compound, space group, case, theory, computed band gap [eV], measured
Cr-Cu-Al compound CrCuAl, No. 129, "(001) surface, thickness t = 8.4 Å", HSE06, 0.00, -
brannerite-type ZnV₂O₆, No. 12, -, r2SCAN, 2.60, "band gap 2.09 eV (powder, diffuse reflectance)"
Mg-La compound MgLa₂, No. 63, -1% (001) biaxial strain, MS1, 0.00, -
VPt3S3Se5, Cm, -, r2SCAN+D3(BJ), 0.00, -
Ni7Pt5, C2/m, -, r2SCAN, 0.00, -
Li₆O(AsO₄)I, No. 216, -, HSE06, 5.34, -
magnesium zinc beryllium sulfide MgZn₂BeS₄, No. 121, -, r2SCAN+rVV10, 3.58, -
rubidium oxide Rb₂O, -, "(101̄0) slab, thickness ≈ 14 Å, Cs substituted for the outermost Rb", HSE12s, 1.13, -
Y₂₃Fe₈SbO₄₈, No. 1, -, r2SCANh, 2.62, -
ordered Ba₂Sn₀.₅Si₀.₅Se₄, No. 6, -, r2SCAN+rVV10, 1.96, -
magnesium tin sulfide Mg₂SnS, No. 166, -, HSE06, 0.00, -
NbZr2Ru4Ge2Si2, Immm, -, HISS, 0.00, -
Cm₄Po₃S₄, No. 12, -, r2SCAN+rVV10, 1.40, -
aluminum chromium rhodium oxide AlCr₃RhO₁₂, No. 148, -, r2SCAN+U, 1.19, -
Mn-Pt-Zn compound MnPtZn₂, No. 123, pressurized to 2.5 GPa, HSE06, 0.00, -
Ta-Nb compound Ta₉Nb₂, No. 12, "(001) surface, thickness t = 10.9 Å", HSE12, 0.00, -
defect chalcopyrite ZnGa₂S₄, No. 82, r2SCAN-optimized structure, G0W0@r2SCAN, 3.99, -
sodium indium tin selenide NaInSnSe₄, No. 82, -, HSE06, 2.47, -
magnesium chromium nitride Mg₂CrN₃, No. 2, -, r2SCAN, 0.00, -
kyanite (Al2SiO5), P-1, -1.5% uniaxial strain along [010], evGW0@r2SCAN, 9.16, "unstrained Al2SiO5 (kyanite, P-1): band gap 9.4 eV (300 K, normal-incidence specular reflectance)"
Ra₂PbTeO₆, No. 225, -, HSE06, 2.76, -
titanium manganese selenide Ti₄MnSe₈, No. 166, -, HSEsol, 0.00, -
Al2SiO4F2, Pnma, -, HSE06, 8.08, -
Ag-Zn-Al compound Ag₂Zn₅Al, No. 55, "(010) in-plane biaxial strain of +3%, no out-of-plane cell relaxation", r2SCAN-L, 0.00, -